DFT results

* CdZn3SeTe3 in R3m, no. 160, under an applied pressure of 4 GPa: r²SCAN (remark: without LO-TO splitting) highest Γ-point phonon frequency 238 cm-1
* GaAlNP in P3m1, no. 156: HSE volume per atom 15.4 Å3/atom
* CmHCl2 in R3m, no. 160: r2SCAN+rVV10 mean phonon wavenumber (Cm) 97 cm-1, hydrogen phonon band centre 1092 cm-1, chlorine phonon band centre 181 cm-1
* Fe4Ni15Ir in P4/mmm, no. 123: r²SCAN electron occupation of the 3d subshell per iron atom 6.6, centre of gravity of the occupied Fe 3d states with respect to the Fermi energy -3.81 eV, electron occupation of the 3d subshell per nickel atom 8.8, centre of gravity of the occupied Ni 3d states with respect to the Fermi energy -2.50 eV, electron occupation of the 5d subshell per iridium atom 8.1, centre of gravity of the occupied Ir 5d states with respect to the Fermi energy -3.57 eV
* FrNiAsO4 in R-3, no. 148: r2SCAN+U abs(m_spin) on Ni (SOC) 1.72 μ_B
* Zr2Ta3Fe in P63/mmc: r²SCAN abs(m_spin) on Ta (SOC) 0.15 μ_B, abs(m_spin) on Fe (SOC) 1.56 μ_B, total spin mag. moment incl. SO coupling 0.15 μB per formula unit
* LaYRh6B4 in Pmmm, no. 47: r²SCAN enthalpy of formation -0.75 eV/atom
* Nd3TaO7 in Cmcm, no. 63: r²SCAN mean atoms-in-molecules (AIM) basin volume for Nd 16.5 Å3, mean atoms-in-molecules (AIM) basin volume for Ta 8.9 Å3, mean atoms-in-molecules (AIM) basin volume for O 14.2 Å3
* MgHgTe2 in P3m1, no. 156: r2SCAN+rVV10 phonon free energy at 50 K 20 meV per atom, phonon free energy at 100 K 11 meV per atom, phonon free energy at 200 K -20 meV per atom, phonon free energy at 298 K -62 meV per atom, phonon free energy at 600 K -237 meV per atom, phonon free energy at 1000 K -527 meV per atom
* Ni2PtNpO8 in Cmmm: r2SCAN+U enthalpy of formation -1.51 eV/atom
* Ca2Y3Se6 in C2/m, no. 12: r2SCAN+rVV10 mean atoms-in-molecules (AIM) basin volume for Ca 13.7 Å3, mean atoms-in-molecules (AIM) basin volume for Y 15.4 Å3, mean atoms-in-molecules (AIM) basin volume for Se 36.3 Å3
* m-zirconium dioxide, C_O-Al_Zr associate: HSE (remark: shallow levels aren't counted) lowest stable charge state -3 e
* GaCrMoO6 in P42nm: r2SCAN + SOC magnetocrystalline anisotropy constant -0.047 MJ/m³, MAE -0.028 meV per magnetic atom
* HfMn2Co9 in R-3m: r2SCAN + SOC magnetocrystalline anisotropy constant 2.27 MJ/m³, MAE 0.19 meV per magnetic atom, anisotropy field 3.3 T, dimensionless magnetic hardness (κ) 0.97, BH_max limit 609 kJ/m³, magnetic polarization J (spin only) 1.75 T
* I4/mmm Ba2SnO4(001) on P4/nmm BiOF(001): r2SCAN+rVV10 with HSE06 band edges valence band discontinuity ΔE_v (positive if higher in Ba2SnO4) 2.09 eV, conduction band discontinuity ΔE_c (positive if higher in Ba2SnO4) 2.31 eV
* Heusler Co2MnGe: r²SCAN intraband plasma frequency 4.83 eV, Fermi-surface rms average of v_F 5.72 ×10⁵ m/s, ρλ 12.5 ×10⁻¹⁶ Ω m², charge-current spin polarization P_j 97 %
* LaAg4 in I4/mmm: r²SCAN reflectivity at 450 nm 44 %, reflectivity at 550 nm 65 %, reflectivity at 633 nm 71 %, reflectivity at 650 nm 72 %
* SrSnTeO6 in P312, at 300 K: r²SCAN median mean free path Λ of thermal energy carriers 36 nm, median velocity of the phonons responsible for heat conduction 2.7 km/s, median lifetime of heat-carrying phonons 14 ps
* Ba4Bi2S in I4/mmm, no. 139: HSE volume per atom 44.7 Å3/atom
* europium phosphate in P21/c, no. 14: PBE0 enthalpy of formation -2.87 eV/atom [measured: formation enthalpy = -1870 kJ/mol (powder, 298 K, oxide melt solution calorimetry)]
* SrAg4Si2 in Cmmm, no. 65: r²SCAN line resistivity at 8 nm linewidth and 300 K (square cross-section, r2SCAN with any spin-orbit coupling correction) 20.9 μΩ·cm, τ_Drude (300 K, r2SCAN, SOC-corrected where applicable) 9.7 fs, phonon-limited resistivity at 77 K from the Ziman formula (r2SCAN, including any spin-orbit correction) 2.43 μΩ·cm, intraband plasma energy at the r2SCAN level 5.89 eV, d ln ρ_e-ph/dT at T = 300 K (r2SCAN, SOC-corrected where applicable) 0.365 % per K, maximum-to-minimum directional resistivity ratio from r2SCAN with any spin-orbit coupling correction 1.48
* molybdenum sesquisulfide in P21/m, no. 11, (10-1) facet: r²SCAN surface energy 0.26 J m⁻²
* Mn6O7F5 in P1, no. 1: r2SCAN+U energy above the hull (EAH) 44 meV per atom, volumetric mass density 4.56 g cm⁻³
* CrZrO4 in P2/c, no. 13: r2SCAN+U root mean square displacement (RMSD) of Cr along the crystallographic a axis at 298 K 0.052 Å, root mean square displacement (RMSD) of Cr along the crystallographic b axis at 298 K 0.054 Å, rms thermal displacement of Cr atoms parallel to c at 298 K 0.064 Å, root mean square displacement (RMSD) of Zr along the crystallographic a axis at 298 K 0.062 Å, root mean square displacement (RMSD) of Zr along the crystallographic b axis at 298 K 0.056 Å, rms thermal displacement of Zr atoms parallel to c at 298 K 0.058 Å
* EuAu5Ga in I-4m2, no. 119: r²SCAN modulus of the gallium nuclear quadrupole coupling e²Qq/h 15.8 MHz, frequency of the uppermost Ga NQR line 7.92 MHz
* Cs3SnBr7 in P4/mbm, no. 127: r2SCAN+rVV10 nearest-neighbour Sn–Br distance 2.59 Å, nearest-neighbour Cs–Br distance 3.58 Å
* Co4NiCu3 in R-3m: PET-OMat-S (machine-learned potential) bulk elastic modulus 179 GPa
* a-Hf0.81Ba0.19O1.81: r2SCAN+rVV10 (remark: a learned potential made the glass; this method failed its lab check; its conductivities tend to be low) harmonic (Allen-Feldman) thermal conductivity at 100 K 0.352 W/m·K, harmonic (Allen-Feldman) thermal conductivity at 150 K 0.473 W/m·K, harmonic (Allen-Feldman) thermal conductivity at 200 K 0.565 W/m·K, harmonic (Allen-Feldman) thermal conductivity at 250 K 0.632 W/m·K, harmonic (Allen-Feldman) thermal conductivity at 400 K 0.739 W/m·K, harmonic (Allen-Feldman) thermal conductivity at 500 K 0.772 W/m·K
* PdSiS3 in C2/m, -0.75% uniaxial strain along [010]: rVV10 calculated minimum direct energy gap 1.309 eV
* MgSnAsP in I212121, no. 24, Cl_i center: r2SCAN+rVV10, against HSE06's band edges donor ionisation energy (E_C − E_D) 0.79 eV, E_A − E_V 0.92 eV, ionization energy of the deepest defect level, measured from the nearer band edge 0.79 eV
* cubic pyrochlore calcium pyrotantalate: GW (G0W0@r2SCAN) calculated smallest direct gap 4.62 eV, QP renormalization factor Z_VBM 0.76, quasiparticle weight at the conduction band minimum 0.80, calculated band gap with SOC 4.56 eV, calculated smallest direct gap including spin–orbit coupling (SOC) 4.56 eV
* α-silicon nitride, Ca_Si center, 6c site (0.08, 0.51, 0): r2SCAN with HSE06 band edges photoluminescence linewidth at 300 K for recombination of a conduction-band electron with the defect in charge state -1 0.68 eV